Simulation summary

We ran r2SCAN+rVV10 on hexagonal KMo3S3 (space group P6_3/m, #176) and found that its magnetic moment per atom is 0.0 μB/atom.
We ran r2SCAN+rVV10 on trigonal KNaNbCl6 (space group P-31c, #163) and found that its magnetic moment per atom is 0.1 μB/atom.
We ran rev-vdW-DF2 on rhombohedral thallium monoselenide (space group R-3m, #166) and found that its magnetic moment per atom is 0.0 μB/atom.
When monoclinic MgZrSnO4 (space group Pc, #7) is calculated with r2SCAN+rVV10, the magnetic moment per atom is 0.0 μB/atom.
When tetragonal LiTiWO4 (space group P4_122, #91) is calculated with r2SCAN+U, the magnetic moment per atom is 0.0 μB/atom.
When orthorhombic SrNiF4 (space group Cmcm, #63) (at the lattice parameters of SrHgF4) is calculated with SOGGA, the magnetic moment per atom is 0.3 μB/atom.
We ran r2SCAN+U on triclinic YbWF6 (space group P-1, #2) and found that its magnetic moment per atom is 0.2 μB/atom.
We ran r2SCAN+U on trigonal SrNiIrO6 (space group P312, #149) and found that its magnetic moment per atom is 0.0 μB/atom.
We ran r²SCAN on trigonal Ce2CN2O2 (space group P-3m1, #164) (at the lattice parameters of Yb2CN2O2) and found that its magnetic moment per atom is 0.3 μB/atom.
We ran r²SCAN on cubic ScVZn4 (space group F-43m, #216) and found that its magnetic moment per atom is 0.5 μB/atom.
We ran PBEsol on rhombohedral InGa3TiSb5 (space group R3m, #160) and found that its magnetic moment per atom is 0.1 μB/atom.
We ran r²SCAN on cubic TlCu6O8Cl (space group Fm-3m, #225) and found that its magnetic moment per atom is 0.1 μB/atom.
When Sr2SnO4 (space group Imma) is calculated with r²SCAN, the magnetic moment per atom is 0.0 μB/atom.
We ran r²SCAN on tetragonal GeV4S8 (space group I-4m2, #119) and found that its magnetic moment per atom is 0.0 μB/atom.
We ran r2SCAN+rVV10 on trigonal thallous selenide (space group P-3m1, #164) and found that its magnetic moment per atom is 0.0 μB/atom.
We ran LDA on orthorhombic FeAu3 (space group Pmmn, #59) (at the lattice parameters of TaAu3) and found that its magnetic moment per atom is 0.8 μB/atom. Measurements on unstrained FeAu3 (alloy, Fm-3m) find a saturation moment per atom of 0.725 μB.
When triclinic Y3NiHfN5 (space group P-1, #2) is calculated with r²SCAN (remark: the magnetic order is undecided), the magnetic moment per atom is 0.0 μB/atom.
We ran r²SCAN on monoclinic Ni3Pt2Ga2 (space group C2/m, #12) and found that its magnetic moment per atom is 0.2 μB/atom.
When 1T-iron(II) chloride is calculated with r2SCAN+rVV10 (remark: the magnetic order is undecided), the magnetic moment per atom is 1.3 μB/atom. In the lab, FeCl2 (R-3m) shows a saturation moment per atom of 1.467 μB (single crystal, in a saturating field, 4.2 K, saturation magnetisation above the metamagnetic transition).
When Ti2VO4 (space group C2/m) is calculated with r2SCAN+U, the magnetic moment per atom is 0.0 μB/atom.
When La2InGe2 (space group P4/mbm) is calculated with r2SCAN+rVV10, the magnetic moment per atom is 0.0 μB/atom.
We ran r²SCAN on α-LiMgP and found that its magnetic moment per atom is 0.0 μB/atom.
We ran optB88-vdW on hexagonal TiCoGe (space group P-62m, #189) (uniaxially strained by -3.6% along [11-20], zero transverse strain) and found that its magnetic moment per atom is 0.0 μB/atom.
When Sc6Co3NiZn2 (space group I4mm) is calculated with HISS, the magnetic moment per atom is 0.2 μB/atom.
We ran PBEsol on V4O5 (space group I4/m) (on the lattice of Ti4O5) and found that its magnetic moment per atom is 0.5 μB/atom.
We ran r2SCAN+rVV10 on monoclinic HfSbSiSe6 (space group P2_1/c, #14) and found that its magnetic moment per atom is 0.0 μB/atom.
When tetragonal Li6TiSi (space group P4/mmm, #123) is calculated with r²SCAN, the magnetic moment per atom is 0.0 μB/atom.
We ran r²SCAN on triclinic NaYbP2S6 (space group P-1, #2) and found that its magnetic moment per atom is 0.1 μB/atom.
We ran r2SCAN+U+rVV10 on triclinic C9H10CoO9 (space group P-1, #2) and found that its magnetic moment per atom is 0.0 μB/atom.
We ran r²SCAN on kappa-Co3AlC (space group Pm-3m) and found that its magnetic moment per atom is 0.6 μB/atom.
We ran r²SCAN on Sc2In (space group P63/mmc) and found that its magnetic moment per atom is 0.3 μB/atom.
We ran r²SCAN on orthorhombic zinc germanium arsenide (space group Pmc2_1, #26) and found that its magnetic moment per atom is 0.0 μB/atom.